r2SCAN+rVV10 predicts that BaLiSb (Pnma) has a cell volume per atom of 30.5 A^3/atom. As measured, BaLiSb (P63/mmc) has a volume of 31.22 Å³/atom (293 K, diffraction).